Compound  Space group  Case  Method  Volume [Å³/atom]  measured
Hf<sub>4</sub>Ru<sub>3</sub>Co  No. 47  -0.5% biaxial strain parallel to (001)  DFT (PBEsol)  16  -
V<sub>2</sub>BC  No. 38  -  r2SCAN meta-GGA  9  -
BeCu2ZrS4  Ama2  -  PET-MAD-S 1.6 (machine-learned potential)  18  -
CoRhSi<sub>4</sub>  No. 97  -  SevenNet-l3i5 (machine-learned potential)  13  -
Cu<sub>3</sub>RhF<sub>9</sub>  No. 9  -  r²SCAN+U  13  -
PbGe<sub>5</sub>P<sub>6</sub>  No. 8  -  HSE06+D3(BJ)  22  -
Ba<sub>3</sub>Sn<sub>11</sub>  No. 71  -  r2SCAN meta-GGA  32  -
ScGeTaN<sub>4</sub>  No. 76  -  r2SCAN meta-GGA  12  -
PrCl2F  P63/mmc, no. 194  -  r²SCAN+rVV10  23  -
rhombohedral KNbO<sub>3</sub>  No. 160  -  AM05  13  KNbO3 (P4mm): volume 12.98 Å³/atom (diffraction)
CsNa<sub>2</sub>Ca<sub>2</sub>F<sub>7</sub>  No. 139  -  r2SCAN meta-GGA  16  -
SrMg<sub>4</sub>Ni  No. 51  -  r2SCAN meta-GGA  24  -
Ag<sub>2</sub>Mg<sub>2</sub>F<sub>7</sub>  No. 227  -  r2SCAN meta-GGA  12  -
MgSb4O8  P-1  -  DFT (PBEsol)  14  -
C<sub>18</sub>H<sub>22</sub>Br<sub>4</sub>Hg<sub>2</sub>S<sub>2</sub>  No. 2  -  r²SCAN+rVV10  12  volume 12.64 Å³/atom (293 K, diffraction)
La<sub>6</sub>Cu<sub>3</sub>Ni  No. 38  -0.5% axial strain in the [010] direction  DFT (PBEsol)  25  -